zinc-blende cadmium telluride (F-43m), (110) plane strained biaxially by -1.5%; AM05+SOC; hole mass (harmonic mean over directions): 0.097 m_e; energy relative to the unstrained cell: 3.240 meV/atom; mean in-plane stress, positive in tension: -0.975 GPa; vs expt.: unstrained CdTe (zincblende, F-43m): hole mass 0.66 m_e (77 K)
c-boron nitride, +1.2% uniaxial deformation along [110]; TPSS; hole mass (harmonic mean over directions): 0.573 m_e; energy relative to the unstrained cell: 2.190 meV/atom; uniaxial stress, positive in tension: 10.22 GPa
cubic cadmium fluoride; optB88-vdW; hole mass (harmonic mean over directions): 2.743 m_e
GaAlP2 (P3m1); DFT-PBEsol; hole mass (harmonic mean over directions): 0.320 m_e; shear modulus (Hill average): 47.92 GPa; Young's modulus (Hill average): 121.3 GPa; elastic constant C11: 156.7 GPa; elastic constant C12: 57.74 GPa
GaAl3N4 (I-42m), -4.5% (100) biaxial strain, out-of-plane dimension fixed; AM05 (remark: doubtful); hole mass (harmonic mean over directions): 0.648 m_e
Al8PAs7 (Pm), in the Ga8PAs7 lattice; DFT-PBE; hole mass (harmonic mean over directions): 0.238 m_e
Sc3InAl2N6 (C2), -1% uniaxial deformation along [001]; DFT-PBEsol; hole mass (harmonic mean over directions): 0.530 m_e; energy relative to the unstrained cell: 1.322 meV/atom; uniaxial stress, positive in tension: -3.894 GPa
B1 strontium sulfide, -1% uniaxial deformation along [001]; LAK; hole mass (harmonic mean over directions): 0.602 m_e; energy relative to the unstrained cell: 1.215 meV/atom; uniaxial stress, positive in tension: -1.239 GPa
3C-SiC (F-43m), +1% uniaxial strain along [110]; DFT-PBEsol; hole mass (harmonic mean over directions): 0.489 m_e; energy relative to the unstrained cell: 1.282 meV/atom; uniaxial stress, positive in tension: 4.428 GPa; vs expt.: unstrained SiC (3C, F-43m): hole mass 0.45 m_e
YScAl2N4 (C2/m); WC; hole mass (harmonic mean over directions): 0.467 m_e
strontiofluorite (strontium fluoride), (110) plane strained biaxially by -0.75%; DFT-PBEsol (remark: doubtful); hole mass (harmonic mean over directions): 2.077 m_e
AlIn3O6 (R32), R3 atomic arrangement with 38% mixed pairs; DFT (r2SCAN) (remark: doubtful); hole mass (harmonic mean over directions): 4.262 m_e
ScGaN2 (P3m1); DFT-PBEsol; hole mass (harmonic mean over directions): 0.696 m_e
CdZnTe2 (Pmm2); DFT-PBE; hole mass (harmonic mean over directions): 0.154 m_e
KMgScH6 (P-6m2); DFT-PBEsol; hole mass (harmonic mean over directions): 0.500 m_e
Al2B2N3P (P3m1); DFT-PBEsol; hole mass (harmonic mean over directions): 0.380 m_e
SnSSe (C2/m), sheet, 3 layers; PBEsol+D3; hole mass (harmonic mean over directions): 0.598 m_e
Sn3SiO8 (P2); DFT-PBE (remark: doubtful); hole mass (harmonic mean over directions): 2.242 m_e
rock-salt calcium selenide, (001) plane strained biaxially by -2%; DFT-PBE; hole mass (harmonic mean over directions): 0.380 m_e
rock-salt SrSe (Fm-3m); DFT-PBEsol; hole mass (harmonic mean over directions): 0.405 m_e; shear modulus (Hill average): 29.44 GPa; Young's modulus (Hill average): 72.92 GPa; elastic constant C11: 108.5 GPa; elastic constant C12: 15.46 GPa
laffittite (AgHgAsS3); DFT (r2SCAN); hole mass (harmonic mean over directions): 1.002 m_e
BaSr2Sn3O9 (P4/mmm), (001) plane strained biaxially by -3%; DFT-PBE; hole mass (harmonic mean over directions): 1.367 m_e
wurtzite zinc sulfide, +1.5% (10-10) biaxial strain, out-of-plane dimension fixed; DFT-PBEsol; hole mass (harmonic mean over directions): 0.443 m_e; energy relative to the unstrained cell: 4.334 meV/atom; mean in-plane stress, positive in tension: 2.602 GPa; vs expt.: unstrained ZnS (P63mc): hole mass 1.4 m_e (along c, top)
calcite CaCO3 (R-3c); DFT (r2SCAN); hole mass (harmonic mean over directions): 2.660 m_e